First-principles data

Sr2SbBr in I41/amd, (101) surface, 5.8 Å film by GW (G0W0@r2SCAN) -> calculated minimum direct energy gap 2.924 eV
InGaAl4N3P3 in Cm, uniaxial strain ε = -1.5% along [100] by r2SCAN0+SOC -> calculated minimum direct energy gap 2.276 eV, strain energy E_s 2.009 meV atom⁻¹, σ_uniaxial (tensile > 0) -2.743 GPa
CdAl2GeN4 in I-42m by r2SCANh -> calculated minimum direct energy gap 3.320 eV
CI2Se4 in Pna2_1, under 2 GPa pressure by r2SCAN+D3(BJ) -> calculated minimum direct energy gap 1.607 eV
La4PdO7 in C2/m by DFT (PBEsol) -> calculated minimum direct energy gap 0.836 eV
In2CN2O2 in P6_3/mmc by DD-RSH-CAM -> calculated minimum direct energy gap 4.229 eV
LaTaN2O in Fmmm by DD-RSH-CAM -> calculated minimum direct energy gap 1.506 eV [experimental value: LaTaN2O (alloy, Imma): band gap 2.0 eV (optical measurement)]
Ca2GeS4 in P2_1/m, uniaxial strain ε = +2.4% along [001] by hybrid DFT (HSE06) -> calculated minimum direct energy gap 3.410 eV, strain energy E_s 2.821 meV atom⁻¹, σ_uniaxial (tensile > 0) 1.580 GPa
calcium fluoride in Fm-3m, (311) facet, 9.8 Å slab by HISS -> calculated minimum direct energy gap 8.719 eV [experimental value: bulk CaF2 (Fm-3m): smallest direct gap 12.1 eV (far-UV reflectance)]
SnCd2Zn2Te5 in R3m by SCAN -> calculated minimum direct energy gap 0.909 eV
C8H6Se2 in P2_1/c, under 6 GPa pressure by HISS -> calculated minimum direct energy gap 3.200 eV
C7H4Br2O in P2_1, using the C7H4Cl2O cell parameters by HSE06+D3 -> calculated minimum direct energy gap 3.562 eV
ordered KLiSe0.5Te0.5 in P4mm, uniaxial strain ε = -2.4% along [110] by HISS -> calculated minimum direct energy gap 3.591 eV, strain energy E_s 2.145 meV atom⁻¹, σ_uniaxial (tensile > 0) -1.073 GPa
ordered Ga0.5Al0.5N in P-4m2, (001) plane strained biaxially by +1.6% by GW (G0W0@r2SCAN) (remark: doubtful: the differences between the cells may be largely numerical noise or rounding) -> calculated minimum direct energy gap 4.218 eV
SrSiAs2 in I-42d, (110) facet, 12.6 Å slab by PBEsol+D3(BJ) -> calculated minimum direct energy gap 1.361 eV
Na2LiPSe4 in I-4 by MS2 -> calculated minimum direct energy gap 1.966 eV
ordered Cd0.4Hg0.6Se in I-4m2 by hybrid DFT (HSE06) -> calculated minimum direct energy gap 0.416 eV
MgAg2F8 in I422 by GW (G0W0@PBEsol) -> calculated minimum direct energy gap 3.931 eV, median photon energy hν for optical transitions 7.101 eV
Ag2SnCl6 in R-3, -3% biaxial strain in the (0001) plane by DD-PBE0 -> calculated minimum direct energy gap 3.928 eV
LiC2HO2 in P-1, (110) surface, 8.9 Å film by hybrid DFT (HSE06) -> calculated minimum direct energy gap 4.676 eV
B4CO4 in I-4, at 5 GPa by LC-ωPBE -> calculated minimum direct energy gap 12.99 eV
SnCd4Se5 in I-4, (001) plane strained biaxially by +1% by DFT (PBEsol) -> calculated minimum direct energy gap 1.423 eV
Ba2C2Te in C2/m by hybrid DFT (HSE06) -> calculated minimum direct energy gap 2.756 eV, hole effective mass m_h* harmonically averaged over directions 0.706 mₑ, VRH shear modulus G 10.45 GPa, VRH Young's modulus 28.41 GPa, Hill-averaged Poisson ratio 0.360, v_L (polycrystal) 3.245 km s⁻¹
ordered Sn2PbS0.5Te2.5 in P3m1, uniaxial strain ε = +3% along [11-20] by mBEEF -> calculated minimum direct energy gap 0.418 eV
C13H10N4S5 in C2, under 2 GPa pressure by DFT-LDA -> calculated minimum direct energy gap 0.392 eV
Sr3Al2As3P in C2, uniaxial strain ε = +2.4% along [100] by DFT (PBEsol) -> calculated minimum direct energy gap 1.092 eV
ilmenite-type LiNbO3 in R-3, +1.5% shear strain between [1-100] and [11-20] by rev-vdW-DF2 -> calculated minimum direct energy gap 3.805 eV [experimental value: unstrained LiNbO3 (R3c): smallest direct gap 3.9 eV (single crystal, 298 K, direct transition)]
YScO4 in Cm, (001) plane strained biaxially by -1% by DFT (r2SCAN) -> calculated minimum direct energy gap 4.146 eV
C9H14Cl6N2O4 in P2_1 by HSE06+D3(BJ) -> calculated minimum direct energy gap 5.588 eV
C12H6Se6 in C2/c, under 2 GPa pressure by HSE06+D3(BJ) (remark: doubtful: the cell isn't fully relaxed) -> calculated minimum direct energy gap 1.604 eV
Ba6ZrO8 in Fm-3m, sheared by +6.75% between the [110] and [001] axes by hybrid DFT (HSE06) -> calculated minimum direct energy gap 3.954 eV, strain energy E_s 12.27 meV atom⁻¹, τ_shear 2.829 GPa
Rb2ZrF4Cl2 in C2/m by hybrid DFT (HSE06) -> calculated minimum direct energy gap 6.763 eV, VRH shear modulus G 7.93 GPa, VRH Young's modulus 20.05 GPa, Hill-averaged Poisson ratio 0.265, v_L (polycrystal) 2.794 km s⁻¹, aggregate shear-wave velocity V_S 1.579 km s⁻¹